First-principles data

## AlN, S–Zr complex (S<sub>N</sub>–Zr<sub>Al</sub>)
HSE06 results
E<sub>b</sub> ((S<sub>N</sub>–Zr<sub>Al</sub>)<sup>••</sup> from S<sub>N</sub><sup>•</sup> + Zr<sub>Al</sub><sup>•</sup>, isolated defects minus complex): -0.74 eV
E<sub>b</sub> ((S<sub>N</sub>–Zr<sub>Al</sub>)<sup>•</sup> from S<sub>N</sub><sup>•</sup> + Zr<sub>Al</sub><sup>×</sup>, isolated defects minus complex): 0.38 eV
E<sub>b</sub> ((S<sub>N</sub>–Zr<sub>Al</sub>)<sup>×</sup> from S<sub>N</sub><sup>•</sup> + Zr<sub>Al</sub>′, isolated defects minus complex): 1.27 eV
E<sub>b</sub> ((S<sub>N</sub>–Zr<sub>Al</sub>)′ from S<sub>N</sub><sup>×</sup> + Zr<sub>Al</sub>′, isolated defects minus complex): 1.02 eV

## KBSe2 (space group R-3c)
r²SCAN+rVV10 results
unsigned quadrupole coupling constant (QCC) of B: 2.16 MHz
highest nuclear quadrupole resonance frequency of boron: 1.10 MHz

## PrNi4Cd (space group F-43m), (311) surface, ending in half a plane of Ni over Cd
r²SCAN results
workfunction: 4.01 eV

## Li<sub>3</sub>Mg<sub>2</sub>UO<sub>6</sub> (space group No. 12)
r²SCAN+U shifted to the HSE06 gap results
direct absorption onset at α = 1 μm⁻¹: 4.14 eV
computed onset–gap separation (E<sub>onset</sub> − E<sub>gap</sub>): 0.13 eV
direct absorption onset at α = 10 μm⁻¹: 5.89 eV
direct optical absorption coefficient α at λ = 589 nm: 0.00 per μm
limiting efficiency of a 0.5-micrometre-thick solar cell based on the direct absorption spectrum: 0.0 %

## Cd<sub>2</sub>HgZnSe<sub>4</sub> (space group No. 8), -0.8% (001) biaxial strain
r²SCAN results
volume: 27.2 Å³/atom

## Sr2ZnRuO6 (space group I4/m)
r²SCAN results
volume: 12.2 Å³/atom

## Sr<sub>2</sub>Pb<sub>2</sub>EuCu<sub>3</sub>O<sub>8</sub> (space group No. 123)
r²SCAN results
enthalpy of formation: -1.82 eV atom⁻¹

## Ta<sub>5</sub>WMo<sub>6</sub> (space group No. 71), neutral O interstitial (O<sub>i</sub>), 24 atoms per supercell, pure elements as reference
vdW-DF-cx results
remark: doubtful: it includes the strain energy of another functional's geometry
energy of formation: -1.45 eV

## CoNi<sub>6</sub>Zn (space group No. 225), double counting: fixed, kelvin: 600
PBEsol+DMFT at 600 K with a fixed double counting results
magnetic-ion PDOS normalized to the total DOS at the poorer DMFT gap edge (0 when the gap is absent or determined by a wide band): 0.00 %

## C14 Laves phase DyTc<sub>2</sub>
r²SCAN results
mean atoms-in-molecules (AIM) charge on Dy: 1.41 e
mean atoms-in-molecules (AIM) charge on Tc: -0.71 e

## fluorite-type PtGa<sub>2</sub>, ε_[001] = +2%, uniaxial
r²SCAN results
lowest optical phonon frequency at Γ (imaginary shown as negative): 160.5 cm^-1
ρ<sub>ab</sub> (phonon-limited, 300 K): 11.47 micro-ohm cm
phonon-limited electrical resistivity ρ<sub>c</sub> at 300 K: 10.44 micro-ohm cm
electron-phonon coupling strength λ: 0.704
electronic mean free path ℓ at 300 K: 7.863 nm
observed: unstrained PtGa2 (Fm-3m): resistivity = 19.05 μΩ cm (single crystal, 293 K, four-probe)

## Cu3ZnTe4 (space group P-43m)
r²SCAN results
bulk modulus K: 38 GPa

## BiTe<sub>2</sub> (space group No. 12), mobile electrons
HSE06 with spin–orbit coupling results
maximum S²σ/τ at 300 K: 5.7 ×10¹⁰ W/(m K² s)
maximum S²σ/τ at 600 K: 17 ×10¹⁰ W/(m K² s)
maximum S²σ/τ at 900 K: 27 ×10¹⁰ W/(m K² s)

## glassy TiNbScZrO<sub>x</sub> (Ti:Nb:Sc:Zr = 62:23:10:5)
r²SCAN+rVV10 results
remark: a learned potential made the glass; this method failed its lab check; its conductivities tend to be low
k<sub>AF</sub> (T = 300 K): 1.11 W/(m K)
thermal diffusivity α at 300 K: 0.432 mm²/s

## zinc-blende SiGe (space group F-43m), +3.6% biaxial strain in the (111) plane
HSE06 results
volume: 22.6 Å³/atom

## AgMgVO4 (space group Pnma)
r²SCAN results
free energy of adsorption ΔG<sub>ads</sub> of OH: 1.07 eV

## AcCd (space group No. 221)
r²SCAN results
net spin moment with SOC: 0.19 μB per formula unit

## TlZnPO<sub>4</sub> (space group No. 4), (100)-oriented surface, Tl-terminated, with O beneath
r²SCAN results
position of filled surface states above the valence band edge: 0.12 eV
mean of the two principal surface stresses (tension positive): 1.2 N/m

## glassy SiYO<sub>x</sub> (Si:Y = 63:37)
r²SCAN+rVV10 results
remark: a learned potential made the glass
density: 3.45 g/cm^3

## K2IrAgH6 (space group P-3m1)
r²SCAN results
electric field gradient V<sub>zz</sub> at K: 2.52 ×10²¹ V/m²
η<sub>Q</sub>(K): 0.00
unsigned quadrupole coupling constant (QCC) of K: 3.68 MHz
highest nuclear quadrupole resonance frequency of potassium: 1.84 MHz
electric field gradient V<sub>zz</sub> at Ag: -22.7 ×10²¹ V/m²
η<sub>Q</sub>(Ag): 0.00

## tetragonal SnFeMg30O32 (space group P4/mmm, No. 123)
HSE06 results
max abs(m) in Fe atomic spheres: 3.31 Bohr magnetons

## Ta2Ir2AlSb (space group I-42d)
r²SCAN with spin–orbit coupling results
spin-orbit-induced spin splitting in the valence band: 0.00 meV
spin splitting of the conduction band: 0.00 meV
conduction-band spin-splitting coefficient α: 0.05 eV Å

## CH3Br (space group Cmc21)
r²SCAN+rVV10 results
volume: 12.7 Å³/atom

## glassy HfYAlO<sub>x</sub> (Hf:Y:Al = 66:29:5)
r²SCAN results
remark: a learned potential made the glass
static dielectric constant: 18.553

## Fe2P-structured Pd<sub>2</sub>Si(10−11) covered by Pt(111)
r²SCAN+rVV10 results
remark: this method failed its lab check
ideal work of separation: 3.29 J/m²
effective work of adhesion min(W<sub>sep</sub>, 2γ_metal): 3.29 J/m²
Young–Dupré contact angle: 55 °

## Zr<sub>4</sub>NbTe<sub>4</sub> (space group No. 87)
r²SCAN results
enthalpy of formation: -0.93 eV atom⁻¹

## Tb2Os3Si5 (space group P4/mnc)
r²SCAN results
N(E<sub>F</sub>): 0.26 per eV per atom

## RhInGa (space group No. 189)
r²SCAN results
Im ε<sub>inter</sub> at ħω = 3 eV: 11
Im ε<sub>inter</sub> at ħω = 5 eV: 9.3

## Li<sub>9</sub>BiSb<sub>2</sub> (space group No. 71), +0.75% (001) biaxial strain
PBEsol results
volume: 17.7 Å³/atom

## orthorhombic MgSiN<sub>2</sub>, +2.25% (100) biaxial strain
PBEsol results
lowest optical phonon frequency at Γ (imaginary shown as negative): 206.3 cm^-1
mean clamped-ion dielectric constant: 4.490
long-wavelength index of refraction (isotropic average): 2.119

## Fe<sub>4</sub>AuGeC<sub>2</sub> (space group No. 187)
rMS-RPBEl results
volume: 11.0 Å³/atom

## La<sub>2</sub>Ru<sub>3</sub>CoAl<sub>4</sub> (space group No. 115)
r²SCAN results
electronic density of states near the Fermi level (within about 0.2 eV): 0.462 states/eV per atom
G<sub>VRH</sub>: 29.47 GPa
E<sub>Hill</sub>: 80.75 GPa
C<sub>11</sub>: 170.9 GPa
C<sub>12</sub>: 101.0 GPa
C<sub>13</sub>: 61.62 GPa